Computed values

L12 Ni3Sn (space group Pm-3m) by DFT-PBEsol => lowest optical phonon at the zone centre (negative if imaginary) 146.1 cm⁻¹, mean linear thermal expansion coefficient at 300 K 11.77 10⁻⁶/K, mean Grüneisen parameter at 300 K 2.105, heat capacity at constant pressure at 300 K 97.08 J/(mol K), entropy at 298.15 K 124.44 J/(mol K) [experiment: Ni3Sn (P63/mmc): heat capacity 23.821 cal/(mol K) (298 K); Ni3Sn (β'): standard entropy 131.4 J/(mol K) (298 K)]
La-Sn-Pb compound LaSn$_{2}$Pb (space group P4/mmm) by PET-OMAD-S (machine-learned potential) => mean linear thermal expansion coefficient at 300 K 14.53 10⁻⁶/K, mean Grüneisen parameter at 300 K 1.566, heat capacity at constant pressure at 300 K 100.56 J/(mol K), entropy at 298.15 K 207.12 J/(mol K)
Ti (space group Fm-3m) by DFT-PBEsol => mean linear thermal expansion coefficient at 300 K 8.009 10⁻⁶/K, mean Grüneisen parameter at 300 K 1.110, heat capacity at constant pressure at 300 K 25.05 J/(mol K), entropy at 298.15 K 34.74 J/(mol K) [experiment: Ti (P63/mmc): standard entropy 30.7 J/(mol K) (298.15 K, evaluated compilation); Ti (hcp, P63/mmc): Grüneisen parameter 1.2 (293 K); Ti (α (hcp), P63/mmc): linear thermal expansion coefficient 8.5 10⁻⁶/K (293 K); Ti (α, P63/mmc): heat capacity 6 cal/(mol K) (298.16 K)]
BaSiF6 (space group R-3m) by r2SCAN, quasi-harmonic to first order, at constant pressure => heat capacity at constant pressure at 300 K by r2SCAN 157.6 J/(mol K)
indium bromide InBr (space group Cmcm) by DFT-PBEsol => lowest optical phonon at the zone centre (negative if imaginary) 24.10 cm⁻¹, mean linear thermal expansion coefficient at 300 K 41.84 10⁻⁶/K, mean Grüneisen parameter at 300 K 2.067, heat capacity at constant pressure at 300 K 53.28 J/(mol K), entropy at 298.15 K 112.28 J/(mol K) [experiment: heat capacity 51 J/(mol K) (298 K), standard entropy 113 J/(mol K) (298 K)]
InO$_{3}$H$_{3}$ (space group Cc) by PET-MAD, harmonic (on a structure that the potential relaxed and DFT didn't) => ratio of the lowest phonon gap's upper edge to its lower (1 if there is no gap) by a learned potential 1.08, zero-point energy by a learned potential 171.5 meV per atom, vibrational entropy at 298 K by a learned potential 98.0 J/(mol K), harmonic heat capacity at 298 K by a learned potential 96.6 J/(mol K) [experiment: InO3H3 (Im-3): standard entropy 100 J/(mol K)]
Na-Hg-Bi compound NaHgBi (space group F$\bar{4}$3m) by PBEsol, quasi-harmonic to first order, at constant pressure => heat capacity at constant pressure at 300 K by PBEsol 76.2 J/(mol K)
corundum-type Ga$_{2}$O$_{3}$ by DFT-PBEsol => lowest optical phonon at the zone centre (negative if imaginary) 150.9 cm⁻¹, mean linear thermal expansion coefficient at 300 K 6.998 10⁻⁶/K, mean Grüneisen parameter at 300 K 1.424, heat capacity at constant pressure at 300 K 94.90 J/(mol K), entropy at 298.15 K 84.20 J/(mol K) [experiment: linear thermal expansion coefficient 9.347 10⁻⁶/K (along c, 273 K, constant); Ga2O3 (C2/m): standard entropy 20.23 cal/(mol K) (298 K); Ga2O3 (β, C2/m): heat capacity 92.05 J/(mol K) (300.79 K, corrected for impurities)]